W5Se2 (space group I4/mmm) by optPBE-vdW → average volume per atom 18.1 A^3/atom
Sr2Rh4AgSn3 (space group P-4m2) by r²SCAN → spectral width of the indefinite-permittivity range 0.00 eV, average interband ε₂ between 800 and 2500 nm 40
AlSiON glass (24.5 at.% Al, 17.7 at.% Si, 28.9 at.% O and 28.9 at.% N) by r2SCAN+rVV10 (remark: a learned potential made the glass; this method failed its lab check; its conductivities tend to be low) → Allen–Feldman (AF) thermal conductivity at T = 300 K 1.34 W/mK, thermal diffusivity a (T = 300 K) 0.595 mm²/s
MnAg3S4 (space group I-42m), (100) surface plane, 8.4 Å film by GGA-PBEsol → electron work function 5.46 eV
MgInAlS4 (space group I-4) by r²SCAN (remark: signs depend on the cell's orientation) → ionic contribution to the electro-optic coefficient r41 -0.71 pm/V, ionic contribution to the electro-optic coefficient r63 -0.10 pm/V, ionic contribution to the electro-optic coefficient r51 -0.28 pm/V, ionic contribution to the electro-optic coefficient r13 0.02 pm/V
tetragonal TiRh by r²SCAN → density 8.50 g/cm3; vs observed: TiRh (phase not stated): density = 8.31 g/cm³
Ba2Sr3Sb4 (space group P21/c) by r2SCAN+rVV10 → average volume per atom 37.0 A^3/atom
GaN (gallium mononitride), beryllium at the gallium position adjacent to boron at the gallium position by HSE (remark: shallow levels aren't counted) → most positive stable net charge 0 e, min. stable charge state -1 e
alpha-pentalithium aluminate, iron at the lithium position, site 8c at 0.17 0.62 0.61 by r2SCAN with HSE06 band edges → zero-phonon transition energy for hole capture by the q = 0 defect 4.53 eV, lattice reorganization energy λ (h⁺ capture, initial q = 0) 1.43 eV, average vibrational quantum for hole capture by a center of charge 0 65 meV, Huang–Rhys factor (lower bound) for hole capture in the 0 charge state 22.0, classical barrier height Eb for nonradiative h⁺ capture at q = 0 1.69 eV, photoluminescence peak energy for radiative recombination of a valence-band hole with the defect in charge state 0 3.10 eV
SiGe (space group F-43m), migration of the iron interstitial, ordered zinc-blende, charge state 0, unpaired electrons: 2 by HSE (remark: The search reached its limit of time before it had tried every likely hop, so a lower path is likelier than usual) → migration barrier in all three dimensions 0.80 eV
In3Ga2Al2As7 (space group R3m) by LDA (remark: doubtful: it includes the strain energy of another functional's geometry) → formation energy from the elements -0.31 eV per atom
Cs2CO3 (dicesium carbonate) (space group Pnma) by r²SCAN → minimum carbon–oxygen bond distance d_min 1.29 angstrom, minimum cesium–oxygen bond distance d_min 3.02 angstrom
MnPtS4 (space group C2/m), (100) surface, ending in 2 S over MnPt by r2SCAN+rVV10 → S surface-atom displacement along the outward normal, referenced to the slab center 0.02 angstrom
AuSnGeAs (space group R3m) by r2SCAN+rVV10 → imaginary part of the interband dielectric function at 3 eV 12, imaginary part of the interband dielectric function at 5 eV 7.4
AcHBrCl (space group R3m) by r2SCAN+rVV10 → occupied Br 4p band centre relative to the VBM -1.19 eV, electron occupation of the 3p subshell per chlorine atom 5.3, occupied Cl 3p band centre relative to the VBM -1.94 eV
ScW2Fe9 (space group R-3m) by r²SCAN → 3d-projected local density of states at the Fermi level per eV per scandium atom 0.20, 5d-projected local density of states at the Fermi level per eV per tungsten atom 0.96, 3d-projected local density of states at the Fermi level per eV per iron atom 0.39
hematite (diiron trioxide) by r2SCAN+U → percent change in lattice parameter a per 1% change in volume 0.30, linear strain along c (%) per 1% increase in volume 0.41
KSc2F7 (space group Cmmm), potassium vacancy, in the growth that favours it most by r2SCAN with HSE06 band edges (remark: further charges may be stable) → defect formation energy E^f for a mid-gap Fermi level -0.72 eV
rhombohedral boron nitride, +1.5% biaxial strain in the (0001) plane by rMS-RPBEl → theoretical smallest direct gap 5.015 eV; vs observed: BN (hexagonal (h-BN), P63/mmc): smallest direct gap = 6.45 eV (film, doped, 300 K, photocurrent excitation spectroscopy)
C14H24CuN2O10S4 (space group P-1) by HSE → theoretical direct gap Eg^dir 4.30 eV
RbHgCdBr5 (space group C2/c) by r2SCAN+rVV10 → mean Bader atomic volume of rubidium 29.0 Å^3, mean Bader atomic volume of mercury 26.5 Å^3, mean Bader atomic volume of cadmium 17.4 Å^3, mean Bader atomic volume of bromine 38.8 Å^3
CsIBr4 (space group C2/c) by r2SCAN+rVV10 → electron DOS mass mde 7.9 m_e, effective density of states in the conduction band at 300 K 5.5e+20 cm⁻³, energy offset of the second conduction band from the first 0.00 eV, hole effective mass 3.4 m_e, density of states effective mass of holes 7.4 m_e, hole effective density of states (Nv) at 300 K 5e+20 cm⁻³
ScHf2Ni4Ge4 (space group Immm) by r²SCAN → imaginary part of the interband dielectric function at 3 eV 16, imaginary part of the interband dielectric function at 5 eV 12
lanthanum titanium oxide glass (La0.94Ti0.06O1.53) by r2SCAN+rVV10 (remark: a learned potential made the glass) → density 6.099 g/cm3, modulus of elasticity in tension 75.9 GPa, average cation coordination number 6.23, mean bond length ⟨d⟩ 2.424 angstrom, formation energy per atom -3.64 eV per atom
CuAlS2 (copper aluminium disulphide) (space group Pna21) by r2SCAN+rVV10 → formation energy from the elements -0.96 eV per atom
C19H17NO3 (space group P-1) by r2SCAN+rVV10 → mean Bader atomic volume of carbon 9.7 Å^3, mean Bader atomic volume of hydrogen 6.4 Å^3, mean Bader atomic volume of oxygen 16.7 Å^3, mean Bader atomic volume of nitrogen 13.3 Å^3
Y6CoS4 (space group Cmcm) by r²SCAN → Curie–Weiss θ 382 K
AuAg8 (space group I4/mmm) by r2SCAN+SOC (remark: doubtful: it includes the strain energy of another functional's geometry) → formation energy from the elements -0.03 eV per atom
Au2BrI (space group P42cm), two-dimensional structure, 2 layers by rVV10 → effective mass of electrons 1.16 m_e
CdBeSe2 (space group Pna21) by r²SCAN → position of the strongest Raman peak 172 cm^-1, integrated intensity of the strongest Raman line as a percentage of the total 24, absolute Raman efficiency of the dominant peak 310 ×10⁻⁹ per cm per sr, summed Raman efficiency ΣS_i (all peaks) 1300 ×10⁻⁹ per cm per sr, mean ε∞ 6.08
NaZnI3 (space group C2/m) by vdW-DF → harmonic average of the effective mass of holes over crystal directions 0.984 m_e
cubic Sc4C3(100) grown on sillenite Bi12GeO20(100) by r2SCAN+rVV10 → shortest film–substrate distance 1.99 angstrom